α-Ta2C (P-3m1) (-3.6% biaxial strain in the (0001) plane) was studied in DFT-PBEsol, where its average DOS within approximately ±0.2 eV of the Fermi level equals 0.216 states/eV per atom, its directionally averaged bare plasma frequency equals 3.674 eV, its intraband plasma frequency ω_p (E ∥ ab) equals 3.694 eV, its c-axis Drude plasma frequency equals 3.634 eV, its (ρλ)_avg over directions equals 22.75 10⁻¹⁶ Ω m² and its ρλ perpendicular to the c-axis equals 22.30 10⁻¹⁶ Ω m². orthorhombic BaAu₂O₄ (Cmmm) was studied in DFT-HSE06, where its theoretical minimum direct band gap equals 3.53 eV, its crystal density equals 7.94 g/cm3 and its energy relative to the most stable decomposition products equals 63 meV per atom. In experiments on H2FeO2 (P-3m1), the ordered moment is 3.5 μB (for Fe, 10 K, neutron powder diffraction). Within rev-vdW-DF2, brucite-type H₂FeO₂ is found to have a largest local spin magnetic moment μ_spin of 3.602 μ_B. BaHfS3 (Pnma) was studied in DFT-HSE06, where its theoretical minimum direct band gap equals 2.06 eV. Within DFT-PBE, AcMo2Tc2Ge2 (Cmmm) is found to have a crystal density of 9.28 g/cm3, an energy relative to the most stable decomposition products of 37 meV per atom, an energy of cohesion of 5.62 eV/atom and a total density of states (TDOS) at E_F of 0.68 per eV per atom. trigonal Rb₂NbVH₆ (P-3m1) was studied in DFT-HSE06, where its theoretical minimum direct band gap equals 2.58 eV. BaCu9P2 (I4/mmm) (wavelength: 800, thickness: 10) was studied in r2SCAN, from the optical spectrum, where its ω_p,intra equals 4.89 eV. cubic Ti₃Te (Pm-3m) was studied in a learned potential, which relaxed it where DFT didn't, where its volume after relaxation with a machine-learning potential only equals 17.48 Å^3/atom, its energy of formation from structural optimisation using only a machine-learning force field equals -0.309 eV/atom and its energy above the hull after geometry optimization with a machine-learning force field alone equals 118 meV per atom. Within DFT-r2SCAN, GdIr2Ga2 (P4/nmm) is found to have a crystal density of 12.50 g/cm3, an energy relative to the most stable decomposition products of 1 meV per atom, an energy of cohesion of 5.58 eV/atom and a total density of states (TDOS) at E_F of 0.43 per eV per atom. Within MEAM (force field), rock-salt TiN (Fm-3m) (-1.2% uniaxial strain along [110]) is found to have a strain-induced change in total energy of 2.165 meV per atom and a stress along the uniaxial loading direction (positive for tension) of -6.106 GPa. Within DFT-PBEsol, rhombohedral GaBAsSb (R3m) is found to have a CBM effective mass of 0.30 m_0. trigonal Mg₃Ni₂Cu₃Sb₃ (P3m1) was studied in DFT-r2SCAN, where its magnetic moment per atom equals 0.00 μB per atom. orthorhombic NbNiB (Pnma) was studied in DFT-PBE, where its crystal density equals 8.10 g/cm3, its energy of cohesion equals 6.59 eV/atom and its total density of states (TDOS) at E_F equals 0.17 per eV per atom. Within rVV10, hexagonal WVN₂ (P-6m2) is found to have a theoretical band gap of 0.00 eV. Within DFT-PBE, cubic CaZn₃Mn₄O₁₂ (Im-3) is found to have a crystal density of 5.51 g/cm3, an energy relative to the most stable decomposition products of 88 meV per atom and an energy of cohesion of 4.62 eV/atom. tetragonal Zn₂SiO₄ (zinc silicate) (I-42d) was studied in DFT-r2SCAN, where its magnetic moment per atom equals 0.00 μB per atom.